amorphous Si18.6Al10.2Ba10.2Sr5.3O31.2N24.5; r2SCAN+rVV10 (remark: a learned potential made the glass); mean Born effective charge (BEC) on aluminum atoms: 2.53 e; mean Born effective charge (BEC) on barium atoms: 2.66 e; mean Born effective charge (BEC) on nitrogen atoms: -2.34 e; mean Born effective charge (BEC) on oxygen atoms: -2.04 e; mean Born effective charge (BEC) on silicon atoms: 2.94 e; mean Born effective charge (BEC) on strontium atoms: 2.46 e
Ta3Ni2 (I4/mmm, no. 139); PBEsol+DMFT; theoretical Eg: 0.00 eV
Ni5B2 (C2/c); r²SCAN; K0: 249 GPa
C4H5AgN4S2 (P-1), holes; r2SCAN+SOC (remark: The holes are so heavy that they may hop rather than move in bands, which the calculation assumes); maximum S²σ/τ at 300 K: 4.7 ×10¹⁰ W/(m K² s); maximum S²σ/τ at 600 K: 3.8 ×10¹⁰ W/(m K² s); maximum S²σ/τ at 900 K: 3.6 ×10¹⁰ W/(m K² s)
BaPd2Se4 (P21/m), electrons; r2SCAN+SOC (remark: The undoped crystal's own electrons and holes change the coefficient by 10 μV/K or more up to 10¹⁸ per cm³ at 600 K and up to 10¹⁹ at 900 K, and the second set's often at heavier doping and lower temperature too. Those values hang on the gap, and on giving electrons and holes the same relaxation time. r2SCAN usually makes a gap too narrow. HSE06 gives these bands a gap of 1.09 eV); 300 K Seebeck coefficient when doped to 1e+18 carriers per cubic centimeter: -462 μV K⁻¹; 300 K Seebeck coefficient when doped to 1e+19 carriers per cubic centimeter: -267 μV K⁻¹; 300 K Seebeck coefficient when doped to 1e+20 carriers per cubic centimeter: -96 μV K⁻¹; 300 K Seebeck coefficient when doped to 1e+21 carriers per cubic centimeter: -17 μV K⁻¹
Tl4NpS4 (C2/m); r2SCAN+rVV10 shifted to the HSE06 gap; theoretical absorption edge offset above Eg: 0.52 eV; optical absorption edge at 10 μm⁻¹ (direct transitions only): 3.09 eV; α at 589 nm (direct transitions only): 0.66 per μm; limiting efficiency of a 0.5-micrometre-thick solar cell based on the direct absorption spectrum: 14.4 %
spinel Mg2VO4; PBEsol+DMFT; largest long-lived d-shell local moment in the paramagnetic state: 0.968 μB; largest instantaneous d-shell moment m_inst: 1.523 μB
Cu2HgSiSe4 (Pmn21, no. 31), Cu vacancy, under the most favorable growth conditions for the defect; r2SCAN with HSE06 band edges; formation energy (charge 0, Fermi level at VBM): 0.61 eV; formation energy (charge -1, Fermi level at VBM): 0.65 eV
Sc5Sn3 (I4/mcm, no. 140); r²SCAN; cell volume per atom: 23.3 Å^3/atom [experimental value: Sc5Sn3 (P63/mcm): volume 22.85 Å³/atom (diffraction)]
crystalline CrPt on HfO2; r²SCAN (remark: a learned potential made the glass; this method failed its lab check); effective work function of the metal on the dielectric: 4.455 eV
P21/m MoTe2(001) on F-43m ZnTe(100), fit 2; r2SCAN+rVV10; minimum distance across the interface d_min: 2.85 Å; interface dipole Δ: -0.383 eV
CoTe6O13 (P-1, no. 2); r2SCAN+U; oxygen 2p occupation number per atom: 5.0; occupied O 2p band center relative to the valence band maximum: -3.20 eV